First-principles data

BC2V6 [R-3], -0.5% biaxial strain in the (0001) plane; PBEsol+DMFT; γ: 22.842 mJ/(mol K²)
HT-TiPtGe [Pnma], element: Pt; a learned potential, harmonic, on a structure that the potential relaxed and DFT didn't; upper-to-lower edge frequency ratio of the lowest phonon band gap (machine-learning potential, 1 if no gap): 1.07; zero-point vibrational energy (ZPVE) from a machine-learning interatomic potential: 33.8 meV per atom; vibrational contribution to the entropy at T = 298 K (ML potential): 94.8 J/(mol K); Pt-projected average phonon frequency ⟨ω⟩ (ML potential): 118 cm⁻¹; single-axis rms vibrational amplitude of platinum at 298 K with a machine learning interatomic potential: 0.066 angstrom
SrMnCoP2 [I-4m2]; PBEsol+DMFT; γ: 7.305 mJ/(mol K²)
PrCo2Al8 [Pbam]; DFT (r2SCAN); convex hull distance ΔE_hull: 0.0 meV per atom; density of states at the Fermi energy: 0.36 per eV per atom; band-structure Sommerfeld coefficient γ_band: 9.3 mJ/(mol K²); ρ_calc: 4.45 g/cm3
Ni5Pt6P [Immm]; DFT (r2SCAN); convex hull distance ΔE_hull: 93 meV per atom; cohesive energy per atom: 5.20 eV per atom; density of states at the Fermi energy: 0.72 per eV per atom; band-structure Sommerfeld coefficient γ_band: 20.3 mJ/(mol K²); ρ_calc: 15.59 g/cm3; formation energy with SOC: -0.128 eV per atom
Mg2IrCu3 [R-3m]; r2SCAN, quasi-harmonic to first order, at constant pressure, with the electrons' part, if any; heat capacity at constant pressure at room temperature (r2SCAN): 144.6 J/(mol K)
VFeRuAl [F-43m]; DFT (r2SCAN); constant-volume heat capacity at 50 K: 7.6 J/(mol K); constant-volume heat capacity at 100 K: 37.6 J/(mol K); constant-volume heat capacity at 200 K: 74.0 J/(mol K); constant-volume heat capacity at 298 K: 86.8 J/(mol K); constant-volume heat capacity at 600 K: 96.4 J/(mol K); constant-volume heat capacity at 1000 K: 98.4 J/(mol K)
BaY2ZnO5 [Pnma]; DFT (r2SCAN); equilibrium volume at room temperature: 14.01 A^3/atom; density at room temperature: 6.06 g/cm3; static bulk modulus B0: 137 GPa; bulk modulus K at T = 0 K: 134 GPa; bulk modulus K at room temperature: 131 GPa; heat capacity at constant pressure (T = 300 K): 192.6 J/(mol K); vs experiment: volume 13.81 Å³/atom (diffraction)
YCu2Zn2 [P4/nmm]; DFT (r2SCAN); convex hull distance ΔE_hull: 67 meV per atom; cohesive energy per atom: 3.23 eV per atom; density of states at the Fermi energy: 0.47 per eV per atom; band-structure Sommerfeld coefficient γ_band: 5.55 mJ/(mol K²); ρ_calc: 6.93 g/cm3
Ti5CoAs2 [I4/mcm]; DFT (r2SCAN); convex hull distance ΔE_hull: 68 meV per atom; cohesive energy per atom: 4.97 eV per atom; density of states at the Fermi energy: 0.90 per eV per atom; band-structure Sommerfeld coefficient γ_band: 17.04 mJ/(mol K²); ρ_calc: 6.09 g/cm3
NbAu4 (0001) [R-3m], thickness t = 11.9 Å; PBEsol+DMFT (remark: doubtful: the k-mesh, or the interpolation on it, may be too coarse); γ: 7.300 mJ/(mol K²)
V7Ga [I4/mmm]; DFT (r2SCAN); convex hull distance ΔE_hull: 40 meV per atom; cohesive energy per atom: 4.55 eV per atom; density of states at the Fermi energy: 0.78 per eV per atom; band-structure Sommerfeld coefficient γ_band: 14.72 mJ/(mol K²); ρ_calc: 6.47 g/cm3
Hf5Au3 [P4/mmm]; DFT (r2SCAN); convex hull distance ΔE_hull: 47 meV per atom; cohesive energy per atom: 5.70 eV per atom; density of states at the Fermi energy: 0.62 per eV per atom; band-structure Sommerfeld coefficient γ_band: 11.76 mJ/(mol K²); ρ_calc: 15.35 g/cm3; formation energy with SOC: -0.464 eV per atom
SrCa2Bi2 [P-3m1]; r2SCAN+rVV10; vibrational entropy S_vib at T = 50 K: 42.5 J/(mol K); vibrational entropy S_vib at T = 100 K: 100.0 J/(mol K); vibrational entropy S_vib at T = 200 K: 176.0 J/(mol K); vibrational entropy S_vib at T = 298 K: 224.0 J/(mol K); vibrational entropy S_vib at T = 600 K: 310.0 J/(mol K); vibrational entropy S_vib at T = 1000 K: 373.0 J/(mol K)
VCuAu2 [P4/mmm]; DFT (r2SCAN); convex hull distance ΔE_hull: 13 meV per atom; cohesive energy per atom: 3.97 eV per atom; density of states at the Fermi energy: 0.36 per eV per atom; band-structure Sommerfeld coefficient γ_band: 3.36 mJ/(mol K²); ρ_calc: 13.84 g/cm3; formation energy with SOC: -0.136 eV per atom
U3Co2Si7 [Cmmm]; DFT (r2SCAN); convex hull distance ΔE_hull: 0.0 meV per atom; cohesive energy per atom: 5.38 eV per atom; density of states at the Fermi energy: 0.52 per eV per atom; band-structure Sommerfeld coefficient γ_band: 14.5 mJ/(mol K²); ρ_calc: 8.69 g/cm3; formation energy with SOC: -0.524 eV per atom
BaFe2PAs [Fmm2]; PBEsol+DMFT; γ: 9.640 mJ/(mol K²)
VNi4Ga [C2/m]; DFT (r2SCAN); convex hull distance ΔE_hull: 47 meV per atom; cohesive energy per atom: 4.60 eV per atom; density of states at the Fermi energy: 0.63 per eV per atom; band-structure Sommerfeld coefficient γ_band: 8.88 mJ/(mol K²); ρ_calc: 8.72 g/cm3
K2LaRuO6 [Fm-3m]; PBEsol+DMFT; γ: 18.85 mJ/(mol K²)
moganite-type aluminum orthophosphate (AlPO4); DFT (r2SCAN); constant-volume heat capacity at 50 K: 13.8 J/(mol K); constant-volume heat capacity at 100 K: 34.2 J/(mol K); constant-volume heat capacity at 200 K: 67.2 J/(mol K); constant-volume heat capacity at 298 K: 90.0 J/(mol K); constant-volume heat capacity at 600 K: 124.8 J/(mol K); constant-volume heat capacity at 1000 K: 139.2 J/(mol K); vs experiment: AlPO4 (P3121): heat capacity 93.18 J/(mol K) (298.15 K, evaluated compilation)
ThCr2Si2-type BaPd2As2; PBEsol+DMFT; γ: 4.855 mJ/(mol K²); vs experiment: Sommerfeld coefficient 6.1 mJ/(mol K²) (by heat capacity, on single crystals)
NiCu2Al3 [Cmmm]; PBEsol+DMFT; γ: 2.832 mJ/(mol K²)
nickel(II) orthosilicate spinel (Ni2SiO4); harmonic phonons (r2SCAN+U, with PBEsol+U's Born charges); first phononic bandgap edge ratio f_upper/f_lower from r2SCAN+U (1 when there is no gap): 1.03; E_ZPE (r²SCAN+U): 81.8 meV per atom; vibrational entropy at 298 K (r2SCAN+U): 100.8 J/(mol K); harmonic lattice specific heat at T = 298 K at the r²SCAN+U level: 120.4 J/(mol K); vs experiment: heat capacity 120.8 J/(mol K) (298.15 K, evaluated compilation); Ni2SiO4 (olivine, Pnma): standard entropy 128 J/(mol K) (298 K, adiabatic calorimetry)
YRh2GaSi [P4/nmm]; DFT (r2SCAN); convex hull distance ΔE_hull: 0.0 meV per atom; cohesive energy per atom: 5.56 eV per atom; density of states at the Fermi energy: 0.58 per eV per atom; band-structure Sommerfeld coefficient γ_band: 6.80 mJ/(mol K²); ρ_calc: 7.70 g/cm3